rMS-RPBEl gives the (11-20) surface plane of Y3PSe2 [P-3m1, #164] (8.0 Å film) a DOS within ~0.2 eV of EF of 0.526 states/eV per atom.
PET-OMat-S+D3(BJ) (machine-learned potential) predicts that monoclinic Ag2CO3 (+1.5% biaxial strain in the (010) plane, other dimensions held) has a lowest zone-centre optic mode frequency (negative when imaginary) of 15.65 cm⁻¹.
HSE12 predicts that Tl2Ni3Se4 [Fmmm] (+2.4% shear strain between [010] and [100]) has a computed minimum direct band gap of 1.386 eV.
r²SCAN+rVV10 gives ZnMnTeSe [R3m, #160] (remark: without LO-TO splitting) a highest Γ-point phonon frequency of 214 cm⁻¹.
Experimentally, YGa (Cmcm) has a volume of 23.79 Å³/atom (diffraction). r²SCANh predicts that YGa intermetallic [Cmcm, #63] has a cell volume per atom of 23.9 Å³ per atom.
r2SCAN meta-GGA gives Mg4Ag5Zn [P4/mmm] a resistivity–mean free path product along the worst axis of 11.2 ×10⁻¹⁶ Ω m².
r2SCAN meta-GGA predicts that NpP (neptunium phosphide) [Fm-3m, #225] has an occupation n_6d per Np atom of 2.3, an occupation n_5f per Np atom of 4.0, an EF-referenced center of mass of the occupied Np 5f partial DOS of -0.84 eV, an occupation n_3p per P atom of 3.6 and an EF-referenced center of mass of the occupied P 3p partial DOS of -2.60 eV.
r2SCAN meta-GGA gives NiZr2Se4 (nickel zirconium selenide) [C2/m, #12] a cell volume per atom of 20.9 Å³ per atom.
rVV10 gives the (010) surface plane of LaRuSi2 (lanthanum ruthenium silicide) [P2_1/m, #11] (10.2 Å film) a workfunction of 3.80 eV.
r²SCAN+rVV10 predicts that Ba2CaLaSe4 [P2/m] has a 5d-projected local density of states at the Fermi level per eV per barium atom of 0.46, a 3d-projected local density of states at the Fermi level per eV per calcium atom of 0.17, a 5d-projected local density of states at the Fermi level per eV per lanthanum atom of 0.73, a 4f-projected local density of states at the Fermi level per eV per lanthanum atom of 0.10 and a 4p-projected local density of states at the Fermi level per eV per selenium atom of 0.031.
r²SCAN+rVV10 gives LaNpO2I2 [P4mm, #99] an absolute value of the spin moment μS at the Np site (SOC included) of 3.22 μB.
AM05 gives Sc6NiPd2Zn3 intermetallic [Cmmm, #65] (remark: doubtful: it includes the strain energy of another functional's geometry) an alloy formation enthalpy from the P4/mmm parent compounds Sc2PdZn and Sc2NiZn of 5.802 meV per atom.
r²SCAN+rVV10 with HSE06 band edges gives hexagonal Ta5N6(0001)/monoclinic La2Si2O7(001) (remark: this method failed a lab check: a barrier's change between two metals on one substrate) an electron barrier height of 2.95 eV and a hole barrier height of 4.00 eV.
r²SCAN+U gives Fe3Sb4O6F6 [R3m] a computed Eg^dir of 1.35 eV and a computed band gap with SOC of 1.31 eV.
r²SCAN with HSE06 band edges gives interstitial Zn in ordered Mg0.25Zn0.75Se [P-43m, #215] (remark: further charges may be stable) a (0/+2) transition level above the valence band of 2.07 eV and a (0/+2) transition level below the conduction band of 0.56 eV.
r²SCAN+U predicts that the neutral F vacancy in rhombohedral CoZrF6 [R-3, #148] (F-rich) has a ΔM_tot of 1 μB.
r2SCAN meta-GGA gives LuNiGe (lutetium nickel germanide) [Pnma, #62] a ΔHf of -0.83 eV per atom.
HSE06 hybrid DFT predicts that Mg4Mo3O12 [Pnma] has a computed Eg^dir of 1.72 eV.
MACE-MPA-0 (machine-learned potential) gives Ba2PdAuP2 (barium palladium gold phosphide) [P-6m2, #187] (at 4 GPa) a lowest zone-centre optic mode frequency (negative when imaginary) of 68.19 cm⁻¹.
r2SCAN meta-GGA predicts that Hf4NbC4N [Cm, #8] has a B0 of 263 GPa.
r2SCAN meta-GGA predicts that La3NiWO6S3 [P63/m] has an absolute value of the spin moment μS at the Ni site (SOC included) of 0.69 μB and a total spin magnetic moment with spin-orbit coupling of 1.00 μB per formula unit.
r2SCAN meta-GGA predicts that Ca3AsN [Pm-3m] has a ΔHf of -1.29 eV per atom.
r²SCAN+rVV10 predicts that amorphous 90.5In2O3–9.5GeO2 (mol%) (remark: a learned potential made the glass) has a harmonic specific heat at 500 K of 0.419 J g⁻¹ K⁻¹ and a harmonic specific heat at 600 K of 0.430 J g⁻¹ K⁻¹.
HSE06 hybrid DFT predicts that Ca on the Y site adjacent to N on the O site in cubic Y2O3 [Ia-3, #206] has a net magnetic moment of the defect with charge +3 of 1 μB, a net magnetic moment of the defect with charge +2 of 2 μB, a net magnetic moment of the defect with charge +1 of 1 μB, a net magnetic moment of the defect with charge -1 of 1 μB and a net magnetic moment of the defect with charge -2 of 0 μB.